LaTiNbGe₂ (space group No. 119)
functional: r2SCAN
energy above hull: 69 meV/atom
cohesive energy: 5.27 eV/atom
states at Fermi level: 0.57 per eV per atom
unenhanced Sommerfeld coefficient: 6.70 mJ/(mol K²)
density: 6.79 g/cm³

orthorhombic BaVS₃(010) slab, slab thickness = 22.8 Å
functional: PBEsol+DMFT
electronic heat capacity coefficient γ: 25.150 mJ/(mol K²)

YRu₃AlBi (space group No. 187)
functional: PBEsol+DMFT
electronic heat capacity coefficient γ: 23.868 mJ/(mol K²)

CsAg4Pb3Cl12 (space group R32)
functional: r2SCAN+rVV10
energy above hull: 157 meV/atom
cohesive energy: 2.98 eV/atom
states at Fermi level: 0.40 per eV per atom
unenhanced Sommerfeld coefficient: 19.0 mJ/(mol K²)
density: 4.19 g/cm³
formation energy with spin-orbit coupling: -1.011 eV/atom

TaNb2Cr2Mo (space group Cmmm), -2.4% biaxial strain in the (010) plane
functional: PBEsol+DMFT
electronic heat capacity coefficient γ: 12.120 mJ/(mol K²)

NiCu₄ (space group No. 87)
functional: PBEsol+DMFT
electronic heat capacity coefficient γ: 6.535 mJ/(mol K²)

Li2MoO4 (space group Fd-3m)
functional: r2SCAN, harmonic
ratio of the lowest phonon gap's upper edge to its lower (1 if there is no gap) by r2SCAN: 1.12
zero-point energy by r2SCAN: 70.8 meV per atom
vibrational entropy at 298 K by r2SCAN: 130.2 J/(mol K)
experimental value: Li2MoO4 (R-3): standard entropy 135.9 J/(mol K) (298.15 K, low-temperature calorimetry)

Eu₂IrH₆ (space group No. 225)
functional: r2SCAN
energy above hull: 6 meV/atom
cohesive energy: 3.50 eV/atom
states at Fermi level: 0.17 per eV per atom
unenhanced Sommerfeld coefficient: 3.51 mJ/(mol K²)
density: 7.84 g/cm³
formation energy with spin-orbit coupling: -0.661 eV/atom